First-principles data

Crystal & Symmetry & System & measured & Theory & Result \\
\hline
MgZr₃N (magnesium zirconium nitride) & Pmmm, orthorhombic & - & - & r²SCAN & second-order elastic constant C11 210 GPa; second-order elastic constant C12 58.2 GPa; second-order elastic constant C13 39.0 GPa; second-order elastic constant C22 224 GPa; second-order elastic constant C23 66.5 GPa; second-order elastic constant C33 169 GPa \\
mackinawite (FeS) & - & - & density = 4.3 g/cm³ (mackinawite, natural mineral, minor Ni, calculated from X-ray cell); FeS (P-62c): bulk modulus = 73 GPa (300 K, compression data) & r2SCAN+rVV10 & shear modulus G 22.0 GPa; Young's modulus 54.0 GPa; lateral contraction ratio ν 0.23; ρ_calc 3.97 g/cc; bulk modulus B 26.4 GPa; universal anisotropy factor AU 2.6 \\
BaCr₄S₇ (barium chromium sulfide) & P2₁/c, monoclinic & - & - & r²SCAN & shear modulus G 35.7 GPa; Young's modulus 90.0 GPa; lateral contraction ratio ν 0.26; ρ_calc 4.10 g/cc; bulk modulus B 62.5 GPa; universal anisotropy factor AU 0.96 \\
Au2Zn & Immm & - & - & r²SCAN & N_5d(EF) of Au in states/(eV·Au atom) 0.063; N_3d(EF) of Zn in states/(eV·Zn atom) 0.006 \\
AlCrSe3 & Pnma & at 600 K & - & r²SCAN & median heat-carrier speed in the most thermally conductive direction 1.9 km s⁻¹; median relaxation time of heat-carrying phonons along the highest-κ direction 14 ps \\
Bi2InSbSe6 & Pm & - & - & r2SCAN+D3(BJ)-ATM & average volume per atom 29.0 Å^3/atom \\
Pt₂S₂SeTe & P2/m, monoclinic & neutral Pt-on-Te antisite, supercell of 24 atoms & - & LDA & DOS within ~0.4 eV of EF 0.167 states/eV per atom \\
intermetallic LaRh₂Ga & R3̄m, rhombohedral & - & - & r²SCAN & DOS at EF 0.43 per eV per atom \\
RbScHf₂Se₆ (rubidium scandium hafnium selenide) & P3̄1m, trigonal & - & - & r2SCAN+rVV10 & average volume per atom 31.5 Å^3/atom \\
intermetallic Zr₆TiBi₂ & P6̄2m, hexagonal & - & - & r²SCAN & worst-axis resistivity scaling figure of merit ρ0 × λ 74.7 ×10⁻¹⁶ Ω m² \\
intermetallic Ti₃WMn₂ & P4/mmm, tetragonal & - & - & r²SCAN & N_3d(EF) of Ti in states/(eV·Ti atom) 0.96; N_5d(EF) of W in states/(eV·W atom) 0.73; N_3d(EF) of Mn in states/(eV·Mn atom) 0.88 \\
MgPd₄PtSb (magnesium palladium platinum antimonide) & P4/mmm, tetragonal & - & - & r²SCAN & Vzz(Mg) 0.17 ×10²¹ V/m²; quadrupole asymmetry parameter for magnesium 0.00; magnitude of e²qQ/h at the Mg site 0.797 MHz; max. NQR freq. (Mg) 0.239 MHz; Vzz(Pd) 4.24 ×10²¹ V/m² \\